Crystal & Symmetry & Case & Theory & Remark & Result & measured \\
\hline
CaPd₂As₂ & I4/mmm & in the CaFe₂As₂ lattice & PBEsol & - & avg. NN distance r_NN 2.485 angstrom; avg. NN distance at the Pd site (4 neighbors) 2.417 angstrom & - \\
LuS2 & P21/c & - & HSE06 & - & calculated E_g 1.22 eV & - \\
double perovskite Cs2AgAsCl6 & Fm-3m & - & r2SCAN & - & largest principal effective mass of holes 0.487 m0; splitting between the top two valence bands at the VBM 1.07 eV; maximum electron or hole effective mass over all directions 0.49 m0; heavier of the conduction- and valence-band DOS masses 1.32 m0 & - \\
KCaBi & P4/nmm & - & r2SCAN+rVV10 & - & calculated E_g (direct) 1.59 eV & - \\
Cs₂HgSn & P6₃/mmc & - & r2SCAN & - & crystallographic density D_x 5.35 g/cm^3; E_hull (compound itself excluded from the hull) 104 meV atom⁻¹; crystal binding energy relative to isolated atoms 1.52 eV per atom; density of states at the Fermi energy 0.06 per eV per atom & - \\
Zr₅RhSb₃ & P6₃/mcm & - & r2SCAN & - & atomic volume 21.2 Å³/atom & - \\
NiCo₃ & Pm3̄m & - & LDA & - & atomic volume 10.0 Å³/atom & - \\
Pt2CuIn & I4/mmm & - & r2SCAN & - & formation energy per atom -0.44 eV per atom & - \\
cubic cadmium telluride & - & - & PBEsol & - & bulk elastic modulus 41 GPa & bulk modulus 42.4 GPa (zincblende) \\
Zr(SCN)₂S & P1 & - & r2SCAN+rVV10 & without LO-TO splitting & maximum zone-center phonon frequency (no LO-TO splitting) 2098 cm^-1 & - \\
strontium iodate & P3̄ & - & r2SCAN+rVV10 & - & crystallographic density D_x 5.07 g/cm^3; E_hull (compound itself excluded from the hull) 45 meV atom⁻¹; crystal binding energy relative to isolated atoms 3.59 eV per atom & Sr(IO3)2 (P-1): density 5.045 g/cm³ (288 K) \\
TlTaSe₂ & P6̄m2 & - & r2SCAN & - & formation energy per atom -0.78 eV per atom & - \\
ZrSiO4 & I41/amd & - & PBEsol & - & elastic constant C33 465.4 GPa; elastic constant C44 103.8 GPa; Poisson's ratio ν_H in the Hill approximation 0.301; polycrystalline longitudinal sound velocity 8.760 km s⁻¹; aggregate shear-wave velocity V_S 4.678 km s⁻¹; Θ_D (elastic) 701.1 K & C33 489.6 GPa (zircon), C44 113.6 GPa (ultrasonic pulse superposition and phase comparison), Poisson's ratio 0.25 (zircon, 298 K), longitudinal speed of sound 8.935 km/s (zircon, single crystal, 298 K, Hill average from single-crystal elastic constants, ultrasonic pulse), transverse speed of sound 4.828 km/s (zircon, single crystal, 298 K, Hill average from single-crystal elastic constants, ultrasonic pulse), Debye temperature 725 K (zircon, from elastic constants set iii) \\
lanthanum borate & Pnma & - & r2SCAN+rVV10 & - & static k value 13.4 & static permittivity 12.5 (ceramic, microwave frequency, sintered at about 1200 C) \\
thallium antimony sulfide & P1̄ & - & r2SCAN & - & crystallographic density D_x 5.95 g/cm^3; E_hull (compound itself excluded from the hull) 15 meV atom⁻¹; crystal binding energy relative to isolated atoms 3.04 eV per atom & TlSbS2 (weissbergite, P-1): density 5.79 g/cm³ \\
Hf2NiBe3 & R-3m & - & r2SCAN & - & crystallographic density D_x 9.59 g/cm^3; crystal binding energy relative to isolated atoms 5.02 eV per atom; density of states at the Fermi energy 0.65 per eV per atom & - \\